First-principles data

Nb3V2Mo (Cmmm) by r2SCAN => E_form -0.03 eV atom⁻¹
C₈H₁₀Br₃NO₈Pb (P-1) by r2SCAN+rVV10 => E_hull 199 meV atom⁻¹, E_coh per atom 4.54 eV atom⁻¹, mass density 3.26 g/cm3, ΔH_f (incl. SOC) -0.653 eV atom⁻¹
hexagonal GST-147 (P-3m1) by HSE06 => calculated lowest direct bandgap 0.55 eV, calculated E_g^SOC 0.09 eV, calculated smallest direct gap including spin–orbit coupling (SOC) 0.09 eV; vs measured: GeSb4Te7 (amorphous): optical gap 0.5 eV (film, optical transmission)
BiHg₂K₁₂Te₅ (R-3m) by r2SCAN+rVV10 => E_form -0.99 eV atom⁻¹
Ag3ZrBr7 (Cm) by r2SCAN+rVV10 => mean net atomic charge of Ag from Bader analysis 0.51 e, mean net atomic charge of Zr from Bader analysis 2.24 e, mean net atomic charge of Br from Bader analysis -0.54 e
chalcopyrite AgGaS2 (I-42d), (101) surface, ending in Ag over S, from the bulk band edges by r2SCAN => surface ionization potential (IP) 5.75 eV
Ba₂CaSe₄Sn (P2/m), conduction-band electrons by r2SCAN + spin-orbit coupling => Seebeck coefficient S at T = 300 K and doping concentration 1e+18 cm⁻³ -494 μV/K, Seebeck coefficient S at T = 300 K and doping concentration 1e+19 cm⁻³ -301 μV/K, Seebeck coefficient S at T = 300 K and doping concentration 1e+20 cm⁻³ -133 μV/K, Seebeck coefficient S at T = 300 K and doping concentration 1e+21 cm⁻³ -39 μV/K
La2PdCu (P4/mmm) by GAM => V/N 26.2 Å³ per atom
CaF₆SrV (P-31c) by r2SCAN + spin-orbit coupling => MCA constant 0.016 MJ/m³, magnetization due to electron spin 0.25 T
B2 CoTi by optB86b-vdW => orientation-averaged shear modulus G 61.8 GPa, Young's modulus of a randomly oriented polycrystal 166 GPa, ν_iso 0.339, C11 248 GPa, C12 133 GPa, C13 133 GPa; vs measured: shear modulus 54 GPa, Young's modulus 143 GPa, C11 203 GPa (rectangular parallelepiped resonance), C12 129 GPa (rectangular parallelepiped resonance)
GaRhZn₄ (C2/c) by r2SCAN => mean net atomic charge of Rh from Bader analysis -0.78 e, mean net atomic charge of Zn from Bader analysis 0.15 e, mean net atomic charge of Ga from Bader analysis 0.18 e
Ag₃PO₄ (silver phosphate) (R3c) by r2SCAN => lattice vibrational free energy at 50 K 62 meV atom⁻¹, lattice vibrational free energy at 100 K 57 meV atom⁻¹, lattice vibrational free energy at 200 K 38 meV atom⁻¹, lattice vibrational free energy at 298 K 11 meV atom⁻¹, lattice vibrational free energy at 600 K -109 meV atom⁻¹, lattice vibrational free energy at 1000 K -321 meV atom⁻¹
Ag₂AlGaS₄ (P222₁), 2/2 superlattice by r2SCAN => electron effective mass m* 0.22 m_0
Ag3Nb on amorphous SiO2 by r2SCAN with HSE06 band edges (remark: a learned potential made the glass; doubtful) => p-type Schottky barrier height 5.337 eV
Sc2Pt (P-62m) by r2SCAN => plasma frequency 2.25 eV, v_F,rms 2.02 ×10⁵ m/s, electrical resistivity times electron MFP 23.1 ×10⁻¹⁶ Ω m², ħω_p,min 1.67 eV, ω_p,max 3.11 eV, resistivity–mean free path product along the best axis 15.4 ×10⁻¹⁶ Ω m²
KSbO₃ (potassium metaantimonate) (R-3), (0001) face by G0W0@r2SCAN, with the vacuum from r2SCAN => surface quasiparticle ionisation energy (IE) from G_0W_0 5.69 eV, depth of the G0W0 quasiparticle conduction band edge below the vacuum level 0.10 eV
CrB-type SrGe (Cmcm) by r2SCAN+rVV10 => E_form -0.74 eV atom⁻¹
CoF₆NiSr (P-31c), 300 K by r2SCAN+U => κ_L 3.8 W m⁻¹ K⁻¹, κ_lat without phonon-isotope scattering 3.8 W m⁻¹ K⁻¹, polycrystalline lattice thermal conductivity (100 nm grain size) 3.0 W m⁻¹ K⁻¹, lattice thermal diffusivity α_L 1.5 mm²/s, volumetric heat capacity at constant volume 2.55 MJ/(m³ K), anharmonic linewidth/frequency (heat-capacity-weighted, %) 2.9
AsTe (Fm-3m) by RPA@PBEsol (remark: doubtful: it includes the strain energy of another functional's geometry) => E_form 0.14 eV atom⁻¹
Te₃Ti₂ (C2/m), (100) face, 6.0-Å-thick slab by r2SCAN => conduction band minimum below the vacuum level 4.50 eV
Ca₅Sb₃ (P6₃/mcm) by PBEsol (remark: the magnetic order is undecided) => maximum local magnetic moment 0.05 Bohr magnetons, magnetic polarization J 0.03 T, unsigned degree of spin polarisation at E_F 23 %
B₀.₀₇₇Al₀.₉₂₃As (F-43m), random solid solution by r2SCAN => average first-neighbour Al–As interatomic distance 2.45 Å, average first-neighbour B–As interatomic distance 2.17 Å
RhTi₃Zr₂ (R-3m) by r2SCAN => K_0 132 GPa
CuNiSbS3 (P212121), electrons by r2SCAN + spin-orbit coupling (remark: The undoped crystal's own electrons and holes change the coefficient by 10 μV/K or more up to 10¹⁹ per cm³ at 600 K and up to 10²⁰ at 900 K, and the second set's often at heavier doping and lower temperature too. Those values, of which some even have their sign reversed, hang on the gap, and on giving electrons and holes the same relaxation time. r2SCAN usually makes a gap too narrow) => Seebeck coefficient S at T = 900 K and doping concentration 1e+20 cm⁻³ -284 μV/K, Seebeck coefficient S at T = 900 K and doping concentration 1e+21 cm⁻³ -167 μV/K